Computed values

## monoclinic KSnPS4 [P21/c, no. 14], In atom occupying a Sn lattice site (In_Sn), defect formation energy minimized over growth conditions
r2SCAN with HSE06 band edges results
formation energy with Fermi level at valence band top (charge +1): -0.34 eV
formation energy with Fermi level at valence band top (charge 0): 1.05 eV
formation energy with Fermi level at valence band top (charge -1): 2.15 eV

## trigonal Ba3CaTc2O9 [P-3m1, no. 164]
r2SCAN results
electron density of states mass: 5.0 m_e
effective density of conduction states at 300 K: 2.8e+20 per cm³
distance to the next conduction band of its spin: 0.03 eV
hole mass: 2.9 m_e
hole density of states mass: 7.5 m_e
effective density of valence states at 300 K: 5.1e+20 per cm³

## tetragonal Zn2SnSiAs4 [I-4, no. 82]
r2SCAN results
net magnetic moment: 0.00 μB/atom

## triclinic C3H10CuO8 [P-1, no. 2]
r2SCAN+rVV10 results
elastic constant (C11): 57.4 GPa
elastic constant (C12): 23.7 GPa
elastic constant (C13): 16.5 GPa
elastic constant (C22): 50.8 GPa
elastic constant (C23): 24.9 GPa
elastic constant (C33): 48.8 GPa

## triclinic C28H26N4O4 [P-1, no. 2]
HSE06 results
theoretical least direct gap: 3.31 eV
theoretical band gap with spin-orbit coupling: 3.31 eV

## monoclinic Ca2CoNi3 [C2/m, no. 12], uniaxial [010] strain of +1.2%
HSE06 results
density of states within about 0.4 eV of the Fermi level: 0.325 states/eV per atom
spin polarisation near the Fermi level: -19.23 %
largest spin moment on one atom: 1.915 μB

## cubic Sr3AsBr3 [Pm-3m, no. 221]
r2SCAN results
lowest optical phonon at the zone centre (negative if imaginary): 34.84 cm⁻¹

## rhombohedral Al2CS [R-3m, no. 166]
LAK results
theoretical smallest direct gap: 1.459 eV

## orthorhombic Ba3Pd4Ge4 [Immm, no. 71]
r2SCAN results
unscreened plasma energy of free electrons: 3.35 eV
least unscreened plasma energy over polarisations: 2.56 eV
lowest plasmon: 11.84 eV
plasmonic quality −ε1/ε2 at 633 nm: 0.55
sunlight absorbed by an opaque piece: 45 %
daylight through a 10 nm film: 49 %

## rhombohedral BaNb2O3(AsO4)2 [R-3m, no. 166], free holes
r2SCAN + spin-orbit coupling results
Seebeck coefficient at 300 K (doping 1e+18 per cm³): 766 μV/K
Seebeck coefficient at 300 K (doping 1e+19 per cm³): 568 μV/K
Seebeck coefficient at 300 K (doping 1e+20 per cm³): 370 μV/K
Seebeck coefficient at 300 K (doping 1e+21 per cm³): 175 μV/K

## orthorhombic Tl3PaS4 [Cmmm, no. 65]
r2SCAN+rVV10 results
mean Bader basin volume (Tl): 30.7 Å³
mean Bader basin volume (Pa): 19.3 Å³
mean Bader basin volume (S): 28.5 Å³

## tetragonal NbPd2 [I4/mmm, no. 139]
r2SCAN results
colour CIELAB (L*): 76
colour CIELAB (a*): -1
colour CIELAB (b*): -4
colour CIELAB (C*): 4

## CaNi4Ge6 [I-42m]
r2SCAN results
reflectance (450 nm): 57 %
reflectance (550 nm): 56 %
reflectance (633 nm): 54 %
reflectance (650 nm): 54 %

## monoclinic Ca3P [P21/m, no. 11]
r2SCAN+rVV10 results
plasma frequency: 1.56 eV
rms Fermi velocity: 3.13 ×10⁵ m/s
resistivity times mean free path: 67.9 ×10⁻¹⁶ Ω m²
lowest plasma frequency: 1.31 eV
highest plasma frequency: 1.77 eV
resistivity times mean free path along best axis: 45.9 ×10⁻¹⁶ Ω m²

## monoclinic TaTiGe2Si2 [C2, no. 5], in the unit cell of ZrTiGe2Si2
PBEsol results
density of states within about 0.2 eV of the Fermi level: 0.339 states/eV per atom
Drude plasma energy (mean over directions): 4.338 eV
resistivity times mean free path, ρλ (mean over directions): 17.42 10⁻¹⁶ Ω m²

## Si(111) on top of MgGeO3(11-1)
r2SCAN+rVV10 with HSE06 band edges results
valence offset (film less substrate): 3.39 eV
conduction offset (film less substrate): -0.08 eV

## tetragonal Sr2FeAlO6 [P4/mmm, no. 123], neutral missing O atom (V_O) (next to 1 Al and 1 Fe), 40-atom simulation cell
PBEsol results
mean outward shift of the defect site's first shell of neighbours: 0.172 Å
largest shift of a host atom: 0.175 Å

## monoclinic Y2NiTiO6 [P21/c, no. 14]
r2SCAN+U results
theoretical least direct gap slope with log volume: 2.27 eV
log moment slope with log volume: 0.02
hydrostatic bulk modulus: 189 GPa

## RbF(100) on top of AgAuF4(100)
r2SCAN+rVV10 results
work of separation: 0.521 J/m²
shortest distance across: 2.38 Å
interface dipole: -2.37 eV

## orthorhombic RbNpSbO6 [Imma, no. 74]
r2SCAN+U results
sizes of spin moments (with spin-orbit coupling, Np): 0.97 μB

## orthorhombic ZrPd2Ag [Pmmn, no. 59]
r2SCAN results
field gradient Vzz (Zr): 4.53 ×10²¹ V/m²
field gradient's asymmetry (Zr): 0.05
quadrupole coupling size (Zr): 19.3 MHz
highest NQR line (Zr): 5.79 MHz
field gradient Vzz (Pd): -1.84 ×10²¹ V/m²
field gradient's asymmetry (Pd): 0.24

## tetragonal V2Ru [I4/mmm, no. 139]
PBEsol results
remark: without LO-TO splitting
highest zone-center phonon frequency: 356 cm-1

## tetragonal BaScSi [P4/nmm, no. 129], (100) facet, film 9.5 angstroms in thickness
PBEsol results
density of states within about 0.2 eV of the Fermi level: 1.227 states/eV per atom

## triclinic CsZnBP2O8 [P-1, no. 2]
r2SCAN shifted to the HSE06 gap results
refractive index at long wavelengths: 1.57
electronic permittivity: 2.46
refractive index at 589 nm: 1.58
birefringence at long wavelengths: 0.013
birefringence at 589 nm: 0.013
Abbe number: 83

## tetragonal Ni4Mg2In5Sn [P-42m, no. 111]
PET-OMat-S (machine-learned potential) results
shear modulus (Hill average): 32.70 GPa
Young's modulus (Hill average): 85.13 GPa
highest zone-centre vibration of the computed cell: 231.7 cm⁻¹
energy of mixing from Ni4Mg3In5 and Ni4In5Sn3 in the P-43m structure: -3.193 meV/atom
Poisson's ratio (Hill average): 0.302
longitudinal speed of sound in a polycrystal: 4.113 km/s

## orthorhombic Cs2HgSn3Se8 [P212121, no. 19]
r2SCAN results
lattice constant a: 8.060 Å
lattice constant b: 13.096 Å
lattice constant c: 18.777 Å
measured: a = 7.92, b = 12.666, c = 18.538 Å (293 K, diffraction, on the paper's own axes)

## FeGa3N4 [Pmm2], carriers: holes
HSE06 with spin-orbit coupling where it matters, averaged at 300 K, over all directions results
remark: without spin-orbit coupling
mean hole mass in HSE06: 2.45 mₑ

## Hf6AuIn [Pm-3]
r2SCAN results
formation energy: -0.22 eV/atom

## ε-GaSe(0001) on top of La3TaO7(110)
r2SCAN+rVV10 with HSE06 band edges results
valence offset (film less substrate): 0.386 eV
conduction offset (film less substrate): -2.76 eV

## orthorhombic Ba2SrSnS4 [Imma, no. 74], conduction electrons
HSE06 + spin-orbit coupling results
Seebeck coefficient at 600 K (doping 1e+18 per cm³): -536 μV/K
Seebeck coefficient at 600 K (doping 1e+19 per cm³): -344 μV/K
Seebeck coefficient at 600 K (doping 1e+20 per cm³): -187 μV/K
Seebeck coefficient at 600 K (doping 1e+21 per cm³): -79 μV/K

## PdGeSeS2 [C2/m], S on Se's site, in the growth that favours it most
r2SCAN+rVV10 with HSE06 band edges results
formation energy with Fermi level in mid gap: 0.08 eV

## monoclinic Sb2SeS2 [C2/m, no. 12], free holes
r2SCAN + spin-orbit coupling results
remark: The undoped crystal's own electrons and holes change the coefficient by 10 μV/K or more up to 10¹⁸ per cm³ at 900 K, and the second set's often at heavier doping and lower temperature too. Those values hang on the gap, and on giving electrons and holes the same relaxation time. r2SCAN usually makes a gap too narrow. HSE06 gives these bands a gap of 1.36 eV
Seebeck coefficient at 600 K (doping 1e+18 per cm³): 640 μV/K
Seebeck coefficient at 600 K (doping 1e+19 per cm³): 443 μV/K
Seebeck coefficient at 600 K (doping 1e+20 per cm³): 256 μV/K
Seebeck coefficient at 600 K (doping 1e+21 per cm³): 112 μV/K